Ag4 Co1 Cu3 in Pm by EAM (force field) -> cell volume per atom 14.7 Å³ per atom
Au3In in P63/mmc by r²SCAN+rVV10 -> cell volume per atom 18.0 Å³ per atom; vs lab value: Au3In (Pmmn): volume 17.98 Å³/atom (diffraction)
Ta2WIr in Fm-3m by SevenNet-0 (machine-learned potential) -> cell volume per atom 16.8 Å³ per atom
C1 Nb1 Ta1 in P3m1 by r2SCAN meta-GGA -> cell volume per atom 14.0 Å³ per atom
BiO(IO3) in Pca21 by PBE+D3 -> cell volume per atom 15.0 Å³ per atom; vs lab value: volume 14.96 Å³/atom (296 K, diffraction)
Ni1 Sr1 Zn1 in C2/m by r2SCAN meta-GGA -> cell volume per atom 21.5 Å³ per atom
Al2 Cu1 W1 in Cmmm by r2SCAN meta-GGA -> cell volume per atom 14.4 Å³ per atom
Cd3 In3 Pd2 in Amm2 by GGA-PBEsol (remark: doubtful: it relaxed to a cell whose proportions differ from the given one's by over 8%) -> cell volume per atom 19.8 Å³ per atom
In2ZrF6 in P-3m1 by r2SCAN meta-GGA -> cell volume per atom 21.2 Å³ per atom
Nb7Co6 in R-3m, +2% uniaxial strain along [1-100] by r2SCAN meta-GGA -> cell volume per atom 14.2 Å³ per atom
C2 Cr1 Ga2 Nb3 in P3m1 by r2SCAN meta-GGA -> cell volume per atom 13.9 Å³ per atom
Ni4 Sn1 Y1 in Cmmm by DFT-LDA -> cell volume per atom 14.3 Å³ per atom